First-principles data

rhombohedral NaBa2MoO6 in No. 160 was studied in r²SCAN+U, where its density ρ equals 5.56 g cm⁻³, its energy above the lowest-energy combination of other phases equals 73 meV/atom and its density of states at the Fermi level equals 0.26 per eV per atom. Within r2SCAN, rhombohedral Pd3PbBiS2 in No. 166 is found to have a density ρ of 8.90 g cm⁻³, an energy above the lowest-energy combination of other phases of 25 meV/atom and a density of states at the Fermi level of 0.36 per eV per atom. Experimentally, KTl2MoF6 (Fm-3m) has a density of 6 g/cm³ (elpasolite, powder). KTl2MoF6 in Fm-3m was studied in r²SCAN+U, where its density ρ equals 5.89 g cm⁻³. hexagonal LaHg2 in No. 191 was studied in PBEsol, where its elastic modulus C13 equals 44.04 GPa, its elastic modulus C33 equals 60.51 GPa, its elastic modulus C44 equals 24.96 GPa, its Voigt-Reuss-Hill Poisson ratio ν_VRH equals 0.297, its longitudinal sound speed in the polycrystalline material equals 2.935 km s⁻¹ and its speed of sound (shear waves, polycrystal) equals 1.577 km s⁻¹. In experiments on KHg2 (Imma), the volume is 30.55 Å³/atom (diffraction). KHg2 in P6/mmm was studied in r²SCAN+rVV10, where its V/N equals 28.7 Å³ per atom. rhombohedral NaSr3BiO6 in No. 167 was studied in r2SCAN, where its density ρ equals 5.84 g cm⁻³, its energy above the lowest-energy combination of other phases equals -55 meV/atom and its energy of cohesion equals 4.68 eV atom⁻¹. Within r2SCAN, Mo3Ga3GeSi2 in C2 is found to have a density ρ of 7.97 g cm⁻³, an energy above the lowest-energy combination of other phases of 53 meV/atom, an energy of cohesion of 4.52 eV atom⁻¹ and a density of states at the Fermi level of 0.55 per eV per atom. Ir3Sn2S2 in R-3m was studied in PBEsol, where its N(E) within ~0.2 eV of EF equals 0.352 states/eV per atom, its isotropic shear modulus μ (Hill approximation) equals 66.11 GPa, its polycrystalline Young's modulus (Hill) equals 170.5 GPa, its elastic modulus C11 equals 236.9 GPa, its elastic modulus C12 equals 102.4 GPa and its elastic modulus C13 equals 75.57 GPa. In experiments on Mg3Sb2 (P-3m1), the volume is 26.18 Å³/atom (diffraction). Within PBE, monoclinic Mg3Sb2 in No. 12 is found to have a V/N of 26.4 Å³ per atom. Within HSE06, orthorhombic Cs5TlPo2S in No. 38 is found to have a calculated energy band gap of 2.14 eV. Within PBE, CaCuN in P42/mmc is found to have an E_f of -0.53 eV atom⁻¹. Within PBE, monoclinic ReTaAs3 in No. 8 ((100) plane strained biaxially by +1%) is found to have a N(E) within ~0.2 eV of EF of 0.365 states/eV per atom. When ZrO2 (P42/nmc) is measured, the band gap is 5.8 eV (tetragonal). t-ZrO2 was studied in LDA, where its calculated energy band gap equals 3.89 eV. monoclinic CsBiHg2Cl6 in No. 7 was studied in r²SCAN+rVV10, where its calculated energy band gap equals 2.68 eV. When unstrained Pt2Si (I4/mmm) is measured, the volume is 15.49 Å³/atom (diffraction). Within CHGNet 0.3.0 (machine-learned potential), Pt2Si in I4/mmm (+2.25% uniaxial strain along [100]) is found to have a V/N of 15.8 Å³ per atom. Within r2SCAN, monoclinic BiHg2F7 in No. 8 is found to have a V/N of 13.5 Å³ per atom. trigonal ordered Cd0.5Hg0.5S in No. 156 (at p = 2 GPa) was studied in PBEsol, where its wavenumber of the lowest-lying optical phonon at the Brillouin zone centre (negative if imaginary) equals 26.47 cm^-1. Within phonons alone in r²SCAN, at 300 K, hexagonal LuTe in No. 194 is found to have an electron mean free path λ at 300 K (r2SCAN) of 4.1 nm. In the lab, PbClF (P4/nmm) shows a volume of 20.32 Å³/atom (diffraction). matlockite (PbClF) was studied in HSE06, where its V/N equals 20.7 Å³ per atom. Within r2SCAN, tetragonal Ir2BeSi in No. 123 is found to have a density ρ of 14.73 g cm⁻³, an energy above the lowest-energy combination of other phases of 103 meV/atom, an energy of cohesion of 6.32 eV atom⁻¹ and a density of states at the Fermi level of 0.25 per eV per atom. Within HSE06, Sr3B2Se6 in R-3c is found to have a calculated energy band gap of 2.99 eV. Within HSE06, LaAgOTe in P4/nmm is found to have a calculated energy band gap of 2.47 eV. In experiments on Cs2SiF6 (Fm-3m), the formation enthalpy is -2801 kJ/mol, or -3.226 eV/atom (298 K). Within r²SCAN+rVV10, cubic Cs2SiF6 in No. 225 is found to have an E_f of -3.47 eV atom⁻¹. Within r²SCAN+U, monoclinic SrCoGeO4 in No. 9 is found to have a maximum local moment m_max of 2.46 μ_B, a saturation magnetization of 0.00 T and an energy gain of the FM state over the most stable alternative spin configuration of -1 meV per magnetic atom.